First-principles data

r²SCAN predicts that PrBi2O4I [P4/mmm] (at 300 K) has a κ_lat (a axis) of 7.1 W m-1 K-1, a lattice thermal conductivity κ_l in the b direction of 7.1 W m-1 K-1 and a lattice thermal conductivity κ_l in the c direction of 1.3 W m-1 K-1. r²SCAN predicts that SrGa2S4 [I422] (at 300 K) has a κ_lat (a axis) of 1.9 W m-1 K-1, a lattice thermal conductivity κ_l in the b direction of 1.9 W m-1 K-1 and a lattice thermal conductivity κ_l in the c direction of 7.1 W m-1 K-1. r2SCAN+U predicts that Mn3SiS2F6 [C2] (at a temperature of 300 K) has a κ_L of 1.3 W m-1 K-1, a lattice contribution to thermal conductivity in the isotopically pure limit of 1.3 W m-1 K-1, a lattice thermal conductivity at a grain size of 100 nm of 1.2 W m-1 K-1, a phonon thermal diffusivity of 0.55 mm²/s, a C_V per unit volume of 2.38 MJ/(m³ K) and an anharmonic phonon line width in % of frequency (heat-capacity-weighted average) of 4.2. r2SCAN+rVV10 gives Ag2MnSnTe4 [I-42m] (at a temperature of 300 K) a κ_lat (a axis) of 1.1 W m-1 K-1, a lattice thermal conductivity κ_l in the b direction of 1.1 W m-1 K-1 and a lattice thermal conductivity κ_l in the c direction of 0.88 W m-1 K-1. r²SCAN gives Ho2S3 [Pnma] (at a temperature of 600 K) a κ_L of 1.8 W m-1 K-1, a lattice contribution to thermal conductivity in the isotopically pure limit of 1.8 W m-1 K-1, a lattice thermal conductivity at a grain size of 100 nm of 1.5 W m-1 K-1, a phonon thermal diffusivity of 0.92 mm²/s, a C_V per unit volume of 1.92 MJ/(m³ K) and an anharmonic phonon line width in % of frequency (heat-capacity-weighted average) of 4.0. r²SCAN gives Tb2SnS5 [Pbam] (at a temperature of 300 K) a κ_lat (a axis) of 2.6 W m-1 K-1, a lattice thermal conductivity κ_l in the b direction of 3.6 W m-1 K-1 and a lattice thermal conductivity κ_l in the c direction of 4.8 W m-1 K-1. r2SCAN+U predicts that BiCoIrO6 [P42nm] (at a temperature of 300 K) has a κ_L of 11 W m-1 K-1, a lattice contribution to thermal conductivity in the isotopically pure limit of 11 W m-1 K-1, a lattice thermal conductivity at a grain size of 100 nm of 6.1 W m-1 K-1, a phonon thermal diffusivity of 3.9 mm²/s, a C_V per unit volume of 2.72 MJ/(m³ K) and an anharmonic phonon line width in % of frequency (heat-capacity-weighted average) of 1.3. r²SCAN predicts that MgZn7O8 [Cm] (at 600 K) has a κ_lat (a axis) of 12 W m-1 K-1, a lattice thermal conductivity κ_l in the b direction of 11 W m-1 K-1 and a lattice thermal conductivity κ_l in the c direction of 12 W m-1 K-1. In the lab, PbZrO3 (Pbam) shows a thermal conductivity of 0.0136 W/(cm K) (ceramic, 345.2 K, 74.5% dense, measured in vacuum). r2SCAN+rVV10 predicts that PbZrO3 [R-3] (at a temperature of 300 K) has a κ_lat (a axis) of 6.8 W m-1 K-1, a lattice thermal conductivity κ_l in the b direction of 6.8 W m-1 K-1 and a lattice thermal conductivity κ_l in the c direction of 1.6 W m-1 K-1. r2SCAN+U gives SrCo4O8 [C2/m] (at a temperature of 300 K) a κ_lat (a axis) of 32 W m-1 K-1, a lattice thermal conductivity κ_l in the b direction of 35 W m-1 K-1 and a lattice thermal conductivity κ_l in the c direction of 11 W m-1 K-1. Experiment gives MgGa2O4 (spinel, Fd-3m) a thermal conductivity of 16.26 W/(m K) (single crystal, 298 K). r²SCAN gives MgGa2O4 [P4122] (at 300 K) a κ_lat (a axis) of 27 W m-1 K-1, a lattice thermal conductivity κ_l in the b direction of 27 W m-1 K-1 and a lattice thermal conductivity κ_l in the c direction of 30 W m-1 K-1. Experiment gives Er2Si2O7 (C2/m) a thermal conductivity of 4.6 W/(m K) (polycrystal, 295 K, steady-state thermoreflectance). r²SCAN gives Er2Si2O7 [C2/m] (at a temperature of 300 K) a κ_L of 8.5 W m-1 K-1, a lattice contribution to thermal conductivity in the isotopically pure limit of 8.6 W m-1 K-1, a lattice thermal conductivity at a grain size of 100 nm of 5.1 W m-1 K-1, a phonon thermal diffusivity of 3.8 mm²/s, a C_V per unit volume of 2.23 MJ/(m³ K) and an anharmonic phonon line width in % of frequency (heat-capacity-weighted average) of 1.7. r²SCAN predicts that ZnGaAsS [R3m] (at a temperature of 300 K) has a κ_L of 20 W m-1 K-1, a lattice contribution to thermal conductivity in the isotopically pure limit of 21 W m-1 K-1, a lattice thermal conductivity at a grain size of 100 nm of 8.1 W m-1 K-1, a phonon thermal diffusivity of 11 mm²/s, a C_V per unit volume of 1.79 MJ/(m³ K) and an anharmonic phonon line width in % of frequency (heat-capacity-weighted average) of 1.4. r2SCAN+U predicts that AgFeO4 [P-1] (at a temperature of 300 K) has a κ_lat (a axis) of 4.2 W m-1 K-1, a lattice thermal conductivity κ_l in the b direction of 5.5 W m-1 K-1 and a lattice thermal conductivity κ_l in the c direction of 4.9 W m-1 K-1. r2SCAN+U gives Zn2FeSbO6 [R3] (at a temperature of 300 K) a κ_lat (a axis) of 5.7 W m-1 K-1, a lattice thermal conductivity κ_l in the b direction of 5.7 W m-1 K-1 and a lattice thermal conductivity κ_l in the c direction of 6.1 W m-1 K-1. r²SCAN gives Na5TaO5 [C2/c] (at a temperature of 600 K) a κ_L of 1.8 W m-1 K-1, a lattice contribution to thermal conductivity in the isotopically pure limit of 1.8 W m-1 K-1, a lattice thermal conductivity at a grain size of 100 nm of 1.6 W m-1 K-1, a phonon thermal diffusivity of 0.64 mm²/s, a C_V per unit volume of 2.82 MJ/(m³ K) and an anharmonic phonon line width in % of frequency (heat-capacity-weighted average) of 7.7. r²SCAN predicts that Ba2WMoO8 [I-4] (at a temperature of 300 K) has a κ_lat (a axis) of 2.3 W m-1 K-1, a lattice thermal conductivity κ_l in the b direction of 2.3 W m-1 K-1 and a lattice thermal conductivity κ_l in the c direction of 2.0 W m-1 K-1. r²SCAN gives MgSiAsP [Cc] (at a temperature of 300 K) a κ_lat (a axis) of 18 W m-1 K-1, a lattice thermal conductivity κ_l in the b direction of 16 W m-1 K-1 and a lattice thermal conductivity κ_l in the c direction of 18 W m-1 K-1. r²SCAN predicts that SrPdTeO6 [P312] (at a temperature of 600 K) has a κ_L of 4.8 W m-1 K-1, a lattice contribution to thermal conductivity in the isotopically pure limit of 4.8 W m-1 K-1, a lattice thermal conductivity at a grain size of 100 nm of 3.8 W m-1 K-1, a phonon thermal diffusivity of 1.8 mm²/s, a C_V per unit volume of 2.70 MJ/(m³ K) and an anharmonic phonon line width in % of frequency (heat-capacity-weighted average) of 1.7. r²SCAN predicts that Mg2C3 [C2/m] (at a temperature of 600 K) has a κ_lat (a axis) of 7.2 W m-1 K-1, a lattice thermal conductivity κ_l in the b direction of 5.9 W m-1 K-1 and a lattice thermal conductivity κ_l in the c direction of 6.5 W m-1 K-1. r²SCAN gives RbPd2O3 [R-3m] (at a temperature of 300 K) a κ_lat (a axis) of 8.6 W m-1 K-1, a lattice thermal conductivity κ_l in the b direction of 8.6 W m-1 K-1 and a lattice thermal conductivity κ_l in the c direction of 2.3 W m-1 K-1. r2SCAN+rVV10 predicts that MnAl2Te4 [I-42m] (at 300 K) has a κ_lat (a axis) of 7.7 W m-1 K-1, a lattice thermal conductivity κ_l in the b direction of 7.7 W m-1 K-1 and a lattice thermal conductivity κ_l in the c direction of 3.9 W m-1 K-1. r²SCAN gives BiAuO3 [Pbcm] (at a temperature of 300 K) a κ_L of 1.7 W m-1 K-1, a lattice contribution to thermal conductivity in the isotopically pure limit of 1.7 W m-1 K-1, a lattice thermal conductivity at a grain size of 100 nm of 1.5 W m-1 K-1, a phonon thermal diffusivity of 0.72 mm²/s, a C_V per unit volume of 2.29 MJ/(m³ K) and an anharmonic phonon line width in % of frequency (heat-capacity-weighted average) of 5.2. r²SCAN gives CaZnSi2N4 [I-4] (at 600 K) a κ_L of 4.4 W m-1 K-1, a lattice contribution to thermal conductivity in the isotopically pure limit of 4.4 W m-1 K-1, a lattice thermal conductivity at a grain size of 100 nm of 3.4 W m-1 K-1, a phonon thermal diffusivity of 1.4 mm²/s, a C_V per unit volume of 3.23 MJ/(m³ K) and an anharmonic phonon line width in % of frequency (heat-capacity-weighted average) of 3.6. r²SCAN predicts that Sr3Ga3TaSi2O14 [P321] (at a temperature of 600 K) has a κ_L of 1.2 W m-1 K-1, a lattice contribution to thermal conductivity in the isotopically pure limit of 1.2 W m-1 K-1, a lattice thermal conductivity at a grain size of 100 nm of 1.2 W m-1 K-1, a phonon thermal diffusivity of 0.43 mm²/s, a C_V per unit volume of 2.84 MJ/(m³ K) and an anharmonic phonon line width in % of frequency (heat-capacity-weighted average) of 6.2. r2SCAN+rVV10 predicts that BaGaAlTe4 [P4/nbm] (at 600 K) has a κ_lat (a axis) of 0.76 W m-1 K-1, a lattice thermal conductivity κ_l in the b direction of 0.76 W m-1 K-1 and a lattice thermal conductivity κ_l in the c direction of 1.2 W m-1 K-1. r²SCAN gives InO [I4/mmm] (at a temperature of 600 K) a κ_lat (a axis) of 11 W m-1 K-1, a lattice thermal conductivity κ_l in the b direction of 11 W m-1 K-1 and a lattice thermal conductivity κ_l in the c direction of 9.0 W m-1 K-1. In the lab, MnF2 (P42/mnm) shows a thermal conductivity of 7.7 W/(m K) (single crystal, along a, 300 K). r2SCAN+U gives α-PbO2-type MnF2 (at a temperature of 300 K) a κ_L of 4.2 W m-1 K-1, a lattice contribution to thermal conductivity in the isotopically pure limit of 4.2 W m-1 K-1, a lattice thermal conductivity at a grain size of 100 nm of 3.5 W m-1 K-1, a phonon thermal diffusivity of 1.5 mm²/s, a C_V per unit volume of 2.82 MJ/(m³ K) and an anharmonic phonon line width in % of frequency (heat-capacity-weighted average) of 3.4. r2SCAN+U gives BaMn2V2O8 [I41/acd] (at a temperature of 600 K) a κ_lat (a axis) of 1.1 W m-1 K-1, a lattice thermal conductivity κ_l in the b direction of 1.1 W m-1 K-1 and a lattice thermal conductivity κ_l in the c direction of 1.6 W m-1 K-1. Experimentally, Cu2SiS3 (Cc) has a thermal conductivity of 1.2 W/(m K) (low-temperature allotrope, polycrystal, 298 K). r²SCAN predicts that monoclinic Cu2SiS3 [Cc] (at 300 K) has a κ_L of 4.6 W m-1 K-1, a lattice contribution to thermal conductivity in the isotopically pure limit of 4.6 W m-1 K-1, a lattice thermal conductivity at a grain size of 100 nm of 2.0 W m-1 K-1, a phonon thermal diffusivity of 2.2 mm²/s, a C_V per unit volume of 2.07 MJ/(m³ K) and an anharmonic phonon line width in % of frequency (heat-capacity-weighted average) of 3.8. r²SCAN predicts that La3Si2O8Cl [C2/c] (at a temperature of 300 K) has a κ_L of 1.6 W m-1 K-1, a lattice contribution to thermal conductivity in the isotopically pure limit of 1.6 W m-1 K-1, a lattice thermal conductivity at a grain size of 100 nm of 1.4 W m-1 K-1, a phonon thermal diffusivity of 0.75 mm²/s, a C_V per unit volume of 2.07 MJ/(m³ K) and an anharmonic phonon line width in % of frequency (heat-capacity-weighted average) of 4.0. Experimentally, LuScO3 (cubic sesquioxide, Ia-3) has a thermal conductivity of 3.9 W/(m K) (single crystal, undoped). r²SCAN gives LuScO3 [P63cm] (at a temperature of 300 K) a κ_L of 9.4 W m-1 K-1, a lattice contribution to thermal conductivity in the isotopically pure limit of 9.4 W m-1 K-1, a lattice thermal conductivity at a grain size of 100 nm of 5.3 W m-1 K-1, a phonon thermal diffusivity of 3.7 mm²/s, a C_V per unit volume of 2.51 MJ/(m³ K) and an anharmonic phonon line width in % of frequency (heat-capacity-weighted average) of 2.0.